Computed values

When NiAu4Zn5 [P4/mmm, tetragonal] is calculated with r2SCAN meta-GGA, the L* value is 84, the color coordinate a* is 3, the CIELAB b* is 4 and the C* (CIELAB color) is 5.
When Mg4NiIn8Sn3As16 [I-4m2, tetragonal] is calculated with r²SCAN+rVV10, the D_calc is 5.05 g/cc, the E_hull (compound itself excluded from the hull) is 78 meV atom⁻¹, the E_coh is 3.21 eV/atom and the density of states at the Fermi level is 0.14 per eV per atom.
We ran r²SCAN+rVV10 on C10H8F2O2 [P-1, triclinic] and found that its formation enthalpy is -0.14 eV/atom.
We ran r²SCAN+rVV10 with HSE06 band edges on Si_Al in ordered CuIn0.5Al0.5Te2 [I-4, tetragonal] (growth conditions most conducive to defect formation) and found that its defect formation energy at mid-gap is 0.85 eV.
When MgZnMnSiO6 [Cmce, orthorhombic] is calculated with r²SCAN+U shifted to the HSE06 gap, the E_onset (direct absorption, α = 1/μm) is 3.22 eV, the theoretical onset–gap separation (E_onset − E_gap) is 0.09 eV, the E_onset (direct absorption, α = 10/μm) is 4.13 eV, the direct absorption coefficient at 589 nm is 0.00 per μm and the ideal solar cell efficiency η (thickness L = 0.5 μm, direct absorption) is 2.3 %.
When cubic ZrN (100) covered by monoclinic HfZrO4 (001) is calculated with r²SCAN+rVV10 (remark: carriers leaked into the film; an idealized interface; this method failed its lab check), the inverse areal capacitance of the interface with ions free to relax is -0.1 m²/F and the relaxed-ion interfacial contribution to the equivalent oxide thickness is 0.0 Å.
We ran r²SCAN+rVV10 on ZrRuSe [F-43m] and found that its bulk modulus is 159 GPa.
As measured, Cu (phase not stated) has a plasma energy of 8.8 eV (Drude plasma energy). When bcc copper is calculated with r2SCAN meta-GGA, the ħω_p is 9.33 eV, the root-mean-square Fermi velocity is 11.3 ×10⁵ m/s and the ρλ is 6.40 ×10⁻¹⁶ Ω m².
We ran SevenNet-l3i5 (machine-learned potential) on Gd3Pt2AuIn3 [P-62m, hexagonal] and found that its elastic stiffness coefficient c44 is 29.96 GPa, its ν (Hill average) is 0.381, its polycrystalline longitudinal elastic wave velocity v_l is 3.225 km/s, its isotropic aggregate V_S is 1.414 km/s and its Debye temperature from elastic constants is 167.5 K.
We ran r2SCAN meta-GGA on BaIn3 [P63/mmc, hexagonal] and found that its density of states at the Fermi energy is 0.52 per eV per atom.
When Nb_Zn in barium zinc niobate (Ba3ZnNb2O9) [P-3m1, trigonal] is calculated with r²SCAN with HSE06 band edges (remark: further charges may be stable), the unpaired electron count at charge +3 is 0.00 and the unpaired electron count at charge 0 is 3.
When ordered Hf0.75Zr0.25O2 [P-1, triclinic] (evaluated at temperature T = 300 K) is calculated with r2SCAN meta-GGA, the κ_ph ∥ a is 9.6 W/m-K, the lattice contribution to the b-axis thermal conductivity is 8.4 W/m-K and the κ_lat (c axis) is 10 W/m-K.
When La6Sn3N2 [I4/mmm] is calculated with r2SCAN meta-GGA, the Bader partial charge averaged over La sites is 1.54 e, the Bader partial charge averaged over Sn sites is -1.90 e and the Bader partial charge averaged over N sites is -1.77 e.
We ran r²SCAN+rVV10 with HSE06 band edges on Fm-3m PbSe(100) on P-3m1 SrMg2N2(0001) and found that its valence band offset ΔE_v (positive if lower in SrMg2N2) is 0.19 eV.
We ran r2SCAN meta-GGA on a (01-12) slab of discandium carbide (Sc2C) [P-3m1, trigonal] and found that its electron work function is 3.13 eV.
When electrons in MgZn2O3 [Immm] is calculated with HSE06 + spin-orbit coupling, the thermopower at 600 K for a doping level of 1e+18 cm⁻³ is -416 uV/K, the thermopower at 600 K for a doping level of 1e+19 cm⁻³ is -224 uV/K and the thermopower at 600 K for a doping level of 1e+20 cm⁻³ is -76 uV/K.
We ran G₀W₀@r²SCAN on NaInCl4 [C2/m] (gap: G0W0) and found that its theoretical smallest direct gap from G₀W₀, neglecting the electron–hole interaction is 6.07 eV.
As measured, Sn (Fd-3m) has a band gap of 0 eV (at an unstated temperature). We ran HSE06 hybrid DFT on simple cubic tin and found that its theoretical band-gap energy is 0.00 eV.
We ran r2SCAN meta-GGA on ZrPd7Ga2 [I4/mmm, tetragonal] and found that its ε_2 at 3 eV excluding the intraband (Drude) term is 15 and its ε_2 at 5 eV excluding the intraband (Drude) term is 7.8.
When Ca2Pd6Ge [R-3m, rhombohedral] is calculated with r2SCAN meta-GGA, the optical absorption per unit volume of a small spherical particle in water between 400 and 700 nm is 16 μm²/μm³ and the optical absorption per unit volume of a small spherical particle in water between 700 and 1350 nm is 5.4 μm²/μm³.
We ran r²SCAN with HSE06 band edges on Al_Ge in CaGe2O5 [P-1, triclinic] (Wyckoff 1a (0, 0, 0), at the chemical potential limit that most favors the defect) (remark: further charges may be stable) and found that its formation energy (charge +1, Fermi level at VBM) is 2.22 eV and its formation energy (charge -1, Fermi level at VBM) is 3.04 eV.
When Sr_Rb in RbNbOBr4 [C2, monoclinic] (1 in every 4 substituted) is calculated with r²SCAN+D3(BJ), the total spin moment per cell is 1 Bohr magnetons and the highest spin magnetic moment among all atomic sites is 0.230 Bohr magnetons.
We ran r2SCAN meta-GGA on ScPd2Pt [P4/mmm, tetragonal] and found that its bulk modulus is 178 GPa.
We ran r2SCAN meta-GGA on TaNi2Pd [I4/mmm] and found that its optical reflectivity R at 450 nm is 57 %, its optical reflectivity R at 550 nm is 55 %, its optical reflectivity R at 633 nm is 55 % and its optical reflectivity R at 650 nm is 55 %.
When Re2P5 [P-1] is calculated with r2SCAN meta-GGA, the elastic stiffness constant C24 is -29.9 GPa, the elastic stiffness constant C25 is 15.1 GPa, the elastic stiffness constant C26 is -5.5 GPa, the elastic stiffness constant C34 is 11.6 GPa, the elastic stiffness constant C35 is 18.2 GPa and the elastic stiffness constant C36 is 10.3 GPa.
We ran r2SCAN meta-GGA on Nb2NiZn3 [P63/mmc, hexagonal] and found that its elastic stiffness constant C11 is 288 GPa, its elastic stiffness constant C12 is 102 GPa, its elastic stiffness constant C13 is 112 GPa, its elastic stiffness constant C33 is 287 GPa and its elastic stiffness constant C44 is 100 GPa.
We ran r2SCAN meta-GGA on GdSiO3(OH) [P21/c, monoclinic] and found that its E_hull is 22 meV atom⁻¹, its E_coh is 6.11 eV/atom and its D_calc is 5.17 g/cc.
We ran HSE06 + spin-orbit coupling on a ZnS0.0625Se0.9375/GaAs0.75Sb0.25 heterostructure (substrate: GaAs(110)) and found that its valence band offset ΔE_v (positive if lower in GaAs0.75Sb0.25) is -1.359 eV, its theoretical band gap of ZnS0.0625Se0.9375 is 2.326 eV and its theoretical band gap of GaAs0.75Sb0.25 is 0.959 eV.
When TaIr2Ge2 [Pnnm] is calculated with r2SCAN meta-GGA, the elastic stiffness constant C44 is 130 GPa, the elastic stiffness constant C55 is 93.4 GPa and the elastic stiffness constant C66 is 122 GPa.
We ran HSE06 hybrid DFT on SrPdTeO6(0001) [P312, trigonal] (terminated by a half layer of Sr, with 3 O beneath, from the bulk band edges) and found that its VBM depth below vacuum is 5.09 eV.
When Zr4PtC2 [Cmcm, orthorhombic] is calculated with r2SCAN meta-GGA, the optical reflectivity R at 450 nm is 36 %, the optical reflectivity R at 550 nm is 45 %, the optical reflectivity R at 633 nm is 49 % and the optical reflectivity R at 650 nm is 50 %.
We ran r²SCAN+rVV10 on tetragonal TiSb2 (110) covered by orthorhombic AuSn4 (010) and found that its work of separation is 1.43 J/m^2, its minimum interfacial distance is 2.76 Å and its CPD is -0.32 eV.